Computed values

Hf3SiO in Cmcm (at 1.5 GPa) was studied in PET-MAD-S 1.6 (machine-learned potential), where its volume per atom equals 15.6 Å³/atom.
Within r2SCAN + SOC, Hg3AsS4Cl in P63mc is found to have an intrinsic electrical conductivity in the a direction divided by the relaxation time at 900 K of 0.00026 ×10¹⁸ per Ω m s and an intrinsic c-axis conductivity per unit relaxation time (σc/τ) at T = 900 K of 0.00016 ×10¹⁸ per Ω m s.
K8SrTe6 in I-42m was studied in r2SCAN+rVV10, where its Sr 4d partial density of states at the Fermi level per eV per Sr atom equals 0.064, its Te 5s partial density of states at the Fermi level per eV per Te atom equals 0.002 and its Te 5p partial density of states at the Fermi level per eV per Te atom equals 0.61.
Within HSE, perovskite MgGeO3 in Pnma is found to have a computed Eg of 5.08 eV. Measurements on MgGeO3 (Pbca) find an optical gap of 5.68 eV (polycrystal, 295 K, diffuse reflectance).
platinum germanide (PtGe4) in P4/nbm was studied in r²SCAN, where its volume-normalized absorption cross section of a small nanosphere in water (400–700 nm) equals 9.1 μm²/μm³ and its volume-normalized absorption cross section of a small nanosphere in water (700–1350 nm) equals 3.2 μm²/μm³.
Ca5InGa2 intermetallic in Fmmm was studied in mBEEF, where its density of states N(E) averaged over approximately EF ± 0.4 eV equals 0.745 states/eV per atom.
NbVSn intermetallic in I4mm was studied in r²SCAN, where its electric field gradient Vzz at Nb equals -2.20 ×10²¹ V/m², its EFG asymmetry parameter η at the Nb site equals 0.00, its abs(CQ) for Nb equals 17.0 MHz, its highest ν_NQR(Nb) equals 2.84 MHz, its electric field gradient Vzz at V equals -1.20 ×10²¹ V/m² and its EFG asymmetry parameter η at the V site equals 0.00.
Within DFT-LDA, neutral antisite Mg on the In sublattice in Ca3Mg3In2 intermetallic in P-62m (24 atoms per supercell) is found to have a density of states N(E) averaged over approximately EF ± 0.4 eV of 0.671 states/eV per atom.
Within r2SCAN+U+rVV10, TlCoSbCl6 in P312 is found to have an electron effective mass for density of states calculations of 10 m₀, an effective conduction band density of states (300 K) of 8.4e+20 cm^-3, an energy offset of the next same-spin conduction band of 0.53 eV, a spin splitting between the conduction band edges of 0.91 eV, an effective mass of a hole (m*h) of 2.4 m₀ and a density-of-states mass md* for holes of 1.5 m₀.
KNaTeCl6 in P312 was studied in rMS-RPBEl (remark: doubtful), where its conduction-band effective mass equals 3.05 m₀.
LaCu2Zn10 intermetallic in Fmmm was studied in r²SCAN, where its ΔHf equals -0.22 eV per atom.
Within HSE, a Zn interstitial next to a Cu dopant on a Zn site in wurtzite ZnO in P63mc is found to have an Eb for Fermi energy at mid-gap (isolated defects minus complex) of 1.26 eV, an Eb for Fermi energy at the conduction band edge (isolated defects minus complex) of 2.53 eV and an Eb for neutral pair from neutral constituents (isolated defects minus complex) of 2.53 eV.
orthorhombic YCrO3(001) on a tetragonal Ga2AsP(100) [zincblende (110)] substrate was studied in r2SCAN+rVV10 with HSE06 band edges, where its valence-band edge of YCrO3 above that of Ga2AsP equals -1.87 eV and its conduction-band edge of YCrO3 above that of Ga2AsP equals 0.800 eV.
HoHg2 intermetallic in P6/mmm was studied in r²SCAN (remark: 4f levels left out), where its Fermi-level DOS including spin-orbit effects equals 0.51 per eV per atom.
Within r²SCAN, CeMo2Si2C in P4/mmm is found to have a density of 6.97 g/cm³.
magnesium manganese nitride (Mg2MnN2) in C2/m was studied in r²SCAN, where its rms displacement of N along the a axis at 298 K equals 0.074 angstrom, its √⟨u_b²⟩ of N at 298 K equals 0.072 angstrom and its square root of the c-axis mean-square displacement (MSD) of N at 298 K equals 0.075 angstrom.
The (11-1) surface of Ba3Tb4O9 in P21 was studied in r²SCAN (remark: perhaps lowered by a distortion), where its surface formation energy equals 0.89 J/m^2.
Within r²SCAN, magnesium cobalt silicide (MgCo2Si) in P4/mmm is found to have a ρλ along the worst axis of 19.7 ×10⁻¹⁶ Ω m².
Within r2SCAN+rVV10, Au2CSe in P-1 is found to have a density of 11.11 g/cm³, a ΔE vs. competing phases of 55 meV/atom, a cohesive energy (E_coh) of 4.50 eV per atom and a DOS at EF of 0.17 per eV per atom.
Within HSE, In7Ga8Al16SbO48 in P2 is found to have a ΔHf of -2.36 eV per atom.
A Zr dopant on an Al site next to a S dopant on a N site in wurtzite AlN in P63mc was studied in HSE, where its Eb for Fermi energy at the valence band edge (isolated defects minus complex) equals -0.74 eV, its Eb for Fermi energy at mid-gap (isolated defects minus complex) equals -0.74 eV, its Eb for Fermi energy at the conduction band edge (isolated defects minus complex) equals 1.02 eV and its Eb for neutral pair from neutral constituents (isolated defects minus complex) equals 1.31 eV.
Within r²SCAN, LiPtGa2 in Fm-3m is found to have a Fermi-level DOS including spin-orbit effects of 0.21 per eV per atom.
SrMg2Ga2N4 in Cm was studied in r²SCAN (remark: signs depend on the cell's orientation), where its EO coefficient r11 equals -2.28 pm/V, its EO coefficient r31 equals -2.21 pm/V, its EO coefficient r53 equals -1.87 pm/V, its EO coefficient r62 equals 1.82 pm/V, its EO coefficient r33 equals 1.13 pm/V and its EO coefficient r21 equals 0.71 pm/V.
Within r2SCAN+U and HSE06, strontium lanthanum vanadium oxide (SrLaVO4) in I4mm is found to have a static dielectric constant ε0 of 25.2.